ScTiCo2(110) (P4/mmm, #123), 6.3 Å thin film by PBEsol+DMFT → coefficient of the T-linear term in the electronic heat capacity 9.672 mJ/(mol K²)
Nb4W3Mo2 (P-3m1, #164) by PBEsol+DMFT → coefficient of the T-linear term in the electronic heat capacity 10.701 mJ/(mol K²)
Y8GeSi7O28 (Cm, #8) by harmonic phonons in HSE06 (as a correction to r²SCAN's) → first phononic band gap edge ratio ω_top/ω_bottom from HSE06 (1 when there is no gap) 1.05, harmonic ZPVE at the HSE06 level 82.5 meV per atom, lattice vibrational entropy at 298 K from HSE06 harmonic phonons 744 J/(mol K), heat capacity at 298 K in the harmonic approximation (HSE06) 757 J/(mol K)
TaVW2 (F-43m, #216) by r2SCAN → distance to the convex hull 62 meV per atom, cohesive energy Ec 7.21 eV/atom, total density of states (TDOS) at EF 0.86 per eV per atom, bare Sommerfeld coefficient 8.12 mJ/(mol K²), volumetric mass density 15.86 g/cm³, DFT+SOC formation energy -0.062 eV/atom
Bi2TiO5 (Cmc21, #36) by r²SCAN, harmonic, at constant volume → Cv (r2SCAN, harmonic, T = 298 K) 160.8 J/(mol K)
Sc6MgAl5 (Cmmm, #65) by r2SCAN → distance to the convex hull 1 meV per atom, cohesive energy Ec 4.08 eV/atom, total density of states (TDOS) at EF 0.43 per eV per atom, bare Sommerfeld coefficient 12.1 mJ/(mol K²), volumetric mass density 3.01 g/cm³
EuNi2SiP (I4mm) by r2SCAN → distance to the convex hull 8 meV per atom, cohesive energy Ec 4.77 eV/atom, total density of states (TDOS) at EF 0.71 per eV per atom, bare Sommerfeld coefficient 8.30 mJ/(mol K²), volumetric mass density 7.28 g/cm³
HfNb4C4N (I4/mmm), temperature: 300 by self-consistent phonons (a learned potential corrected by r²SCAN, on DFT's structure as the potential relaxed it when warm) → vibrational entropy at 300 K by SCPH in a potential corrected to r2SCAN 191 J/(mol K), onset temperature of phonon stability (SCPH, ML potential corrected to r²SCAN) 0.0 K, SCPH anharmonicity σ at T = 300 K excluding zero-point fluctuations (interatomic potential corrected to the r2SCAN level) 0.19
CsLa2Ir2Si7 (Cmcm, #63) by r²SCAN, harmonic → first phonon band gap edge ratio from r2SCAN (upper/lower, 1 when there is no gap) 1, E_ZPE (r2SCAN) 36.9 meV per atom, vibrational entropy S_vib at 298 K (r2SCAN) 373 J/(mol K)
HfTiNi4Al2 (P4/mmm, #123) by r2SCAN → distance to the convex hull 10 meV per atom, cohesive energy Ec 5.24 eV/atom, total density of states (TDOS) at EF 0.69 per eV per atom, bare Sommerfeld coefficient 12.96 mJ/(mol K²), volumetric mass density 8.13 g/cm³, DFT+SOC formation energy -0.636 eV/atom
Y2SeS2 (Immm, #71) by r²SCAN+rVV10 → 50 K vibrational entropy 18.0 J/(mol K), 100 K vibrational entropy 55.0 J/(mol K), 200 K vibrational entropy 119.0 J/(mol K), 298 K vibrational entropy 163.5 J/(mol K), 600 K vibrational entropy 247.5 J/(mol K), 1000 K vibrational entropy 310.0 J/(mol K)
ZrTi3N (Pm-3m, #221) by r2SCAN → 50 K vibrational entropy 6.5 J/(mol K), 100 K vibrational entropy 31.5 J/(mol K), 200 K vibrational entropy 84.5 J/(mol K), 298 K vibrational entropy 125.0 J/(mol K), 600 K vibrational entropy 205.5 J/(mol K), 1000 K vibrational entropy 268.0 J/(mol K)
6H-zinc sulfide (ZnS) by r2SCAN → equilibrium volume at 300 K 19.74 Å^3/atom, crystal density (300 K) 4.10 g/cm³, static bulk modulus 78 GPa, volumetric elastic modulus at 0 K 77 GPa, volumetric elastic modulus at 300 K 76 GPa, Cp(300 K) 45.4 J/(mol K) [measured: density 4.099 g/cm³ (6H); ZnS (4-layer polytype, P63mc): volume 19.81 Å³/atom (diffraction); ZnS (sphalerite, F-43m): heat capacity 46 J/(mol K); ZnS (zincblende, F-43m): bulk modulus 77.6 GPa]
Mn5SiB2 (I4/mcm, #140) by r2SCAN → Cp(300 K) 164.8 J/(mol K), mass-specific heat capacity at 300 K 0.508 J/(g K), electronic heat capacity 3.2 J/(mol K)
LaPdGa (P-6m2, #187) by PBEsol+DMFT → coefficient of the T-linear term in the electronic heat capacity 4.593 mJ/(mol K²)
Co2Pt (P-3m1, #164) by PBEsol+DMFT → coefficient of the T-linear term in the electronic heat capacity 48.42 mJ/(mol K²)
V2AgGa (P4/mmm, #123) by PBEsol+DMFT → coefficient of the T-linear term in the electronic heat capacity 15.564 mJ/(mol K²)
Nb2RuAl3 (P63/mmc, #194) by PBEsol+DMFT → coefficient of the T-linear term in the electronic heat capacity 11.448 mJ/(mol K²)
Ba2Sr3GaAl5 (P-6m2) by r2SCAN → distance to the convex hull 21 meV per atom, cohesive energy Ec 3.06 eV/atom, total density of states (TDOS) at EF 0.63 per eV per atom, bare Sommerfeld coefficient 16.4 mJ/(mol K²), volumetric mass density 3.75 g/cm³
Fe2InS2 (I4/mmm, #139) by PBEsol+DMFT → coefficient of the T-linear term in the electronic heat capacity 4.600 mJ/(mol K²)
Mn2Rh9Ir (P4/mmm, #123) by r2SCAN → distance to the convex hull 14 meV per atom, cohesive energy Ec 5.37 eV/atom, total density of states (TDOS) at EF 1.00 per eV per atom, bare Sommerfeld coefficient 28.3 mJ/(mol K²), volumetric mass density 12.35 g/cm³, DFT+SOC formation energy -0.156 eV/atom
Ru4Ga3Al (Pmmm) by r2SCAN → distance to the convex hull 2 meV per atom, cohesive energy Ec 5.09 eV/atom, total density of states (TDOS) at EF 0.83 per eV per atom, bare Sommerfeld coefficient 15.68 mJ/(mol K²), volumetric mass density 9.91 g/cm³
Li17Ag3Sn6 (P31m, #157) by r2SCAN → distance to the convex hull 13 meV per atom, cohesive energy Ec 2.50 eV/atom, total density of states (TDOS) at EF 0.25 per eV per atom, bare Sommerfeld coefficient 15.6 mJ/(mol K²), volumetric mass density 4.02 g/cm³, DFT+SOC formation energy -0.383 eV/atom
glassy germanium-antimony-selenium-sulfur (39 at.% Ge, 12 at.% Sb, 27 at.% Se and 22 at.% S) by r²SCAN+rVV10 (remark: a learned potential made the glass) → vibrational entropy at 300 K 4.56 k_B per atom, E_ZPE 29.8 meV per atom